Simulation summary

CoInSn3 [C2/m] was studied in r²SCAN, where its width of hyperbolic range equals 0.00 eV and its mean interband ε2 from 800 to 2500 nm equals 46. molybdenum triboride [R-3m] was studied in LDA, where its volume equals 9 Å³/atom. HfZr2Ir2PdAl3 [Amm2] was studied in r²SCAN, where its resistivity times mean free path along worst axis equals 55.3 ×10⁻¹⁶ Ω m². Within r2SCAN+U, TbCr3(BO3)4 [R32] (remark: 4f levels left out) is found to have an energy above hull of 12 meV/atom, a density of 4.70 g/cm³ and a net moment without 4f moments of 9 μB per formula unit. Within HSE, Zr3CN2 [Cm] is found to have a calculated band gap of 0.0 eV. Within r²SCAN, Ti2GaAl3 [R-3m] is found to have a volume of 16 Å³/atom. Ba2CaAsO6 [Fm-3m] was studied in r²SCAN, where its states at the Fermi level equals 0.52 per eV per atom. Ta9N8 [P-6m2] was studied in r²SCAN, where its formation energy equals -1.1 eV/atom. Within r²SCAN, V6AuGa [C2/m] is found to have a mean Bader charge (V) of 0.37 e, a mean Bader charge (Au) of -1.72 e and a mean Bader charge (Ga) of -0.50 e. AgGaSiO5 [P1] was studied in r²SCAN, where its largest atomic moment equals 0.58 μB and its magnetisation equals 0.00 T. Within r2SCAN+rVV10, C5H8ClNO3 [P212121] is found to have an electron density of states mass of 7.2 m_e, an effective density of conduction states at 300 K of 4.8e+20 per cm³, a distance to the next conduction band of 0.00 eV, a hole mass of 5.2 m_e, a hole density of states mass of 4.2 m_e and an effective density of valence states at 300 K of 2.2e+20 per cm³. Zr6AsS2 [Pnnm] was studied in r²SCAN, where its mean Bader charge (Zr) equals 0.86 e, its mean Bader charge (As) equals -1.88 e and its mean Bader charge (S) equals -1.64 e. Within GGA-PBEsol, U2SbAsSe2 [P21/m] (2 + 2 superlattice) is found to have a density of 10.36 g/cm³, a mean distance to the nearest neighbour of 2.846 Å, a lattice constant a of 8.020 Å, a lattice constant b of 3.992 Å, a lattice constant c of 8.320 Å and a β of the conventional cell of 90.43 °. Within GGA-PBEsol, V2MoO8 [Cmm2] (-1% biaxial strain in the (010) plane) is found to have a volume of 13 Å³/atom. Experiment gives unstrained V2MoO8 (Cmm2) a volume of 13.18 Å³/atom (diffraction). Within r2SCAN+rVV10, ordered MgI1.5Cl0.5 [C2/m] is found to have an exfoliation energy of 9.4 meV/Å², an exfoliation energy of 44 meV/atom and an exfoliation energy from a better stacking of 9.7 meV/Å². K2MgSnTe4 [I-42m] (at 300 K) was studied in r2SCAN+rVV10, where its lattice thermal conductivity equals 1.3 W/(m K), its isotopically pure lattice thermal conductivity equals 1.3 W/(m K), its lattice thermal conductivity in 100 nm grains equals 0.94 W/(m K), its lattice thermal diffusivity equals 1.1 mm²/s, its isochoric heat capacity equals 1.19 MJ/(m³ K) and its heat capacity weighted anharmonic linewidth percent of frequency equals 2.3. Within HSE, GaAl4Sb5 [I-4m2] is found to have a calculated band gap of 1.5 eV. Measurements on Al0.8Ga0.2Sb (alloy, F-43m) find a band gap of 1.49 eV (300 K, cast ingot, p-type 8.6e17 to 2.8e18 cm-3, optical). beta-calcium chromite (at 600 K) was studied in r2SCAN+U, where its median free path (heat carriers) equals 19 nm, its median speed (heat carriers) equals 4.5 km/s and its median lifetime (heat carriers) equals 3.5 ps. HoNi4Al [Cmmm] was studied in r²SCAN, where its formation energy equals -0.5 eV/atom. Within HSE, oxygen at an interfacial interstitial position in the NiSi2(001)/Si(001) contact (1.69×10¹⁴ per cm²) (remark: a lone dopant may differ; an idealized interface; the same calculation in r2SCAN failed its lab check) is found to have an electron barrier of 0.37 eV and a hole barrier of 0.78 eV. a (110)-oriented Mn2FeGa surface [Fm-3m] (6.1 Å film) was studied in GGA-PBEsol, where its mean distance to the nearest neighbour equals 2.453 Å, its distance between the film's outermost nuclei equals 4.160 Å and its shortest distance between two atoms equals 2.372 Å. Within HSE06 + SOC, p-type transport in CaRh2O4 [Fd-3m] is found to have a Seebeck coefficient at 300 K (doping 1e+18 per cm³) of 728 μV/K, a Seebeck coefficient at 300 K (doping 1e+19 per cm³) of 530 μV/K, a Seebeck coefficient at 300 K (doping 1e+20 per cm³) of 333 μV/K and a Seebeck coefficient at 300 K (doping 1e+21 per cm³) of 147 μV/K. LiZnPO4 [Pna21] was studied in r²SCAN (remark: signs depend on the cell's orientation), where its second-harmonic coefficient (d32) equals 0.72 pm/V, its second-harmonic coefficient (d31) equals -0.63 pm/V and its second-harmonic coefficient (d33) equals -0.03 pm/V. Within GGA-PBEsol, α-Ti [P63/mmc] (-1% uniaxial strain along [0001]) is found to have a density of states within about 0.2 eV of the Fermi level of 1.125 states/eV per atom, a mean Fermi velocity of 2.707 10⁵ m/s, a Drude plasma energy (mean over directions) of 4.007 eV, a Drude plasma energy (in the basal plane) of 4.014 eV, a Drude plasma energy (along c) of 3.994 eV and a resistivity times mean free path, ρλ (mean over directions) of 11.18 10⁻¹⁶ Ω m². Experiment gives unstrained Ti (P63/mmc) a plasma energy of 2.52 eV (Drude fit by eye to infrared optical constants).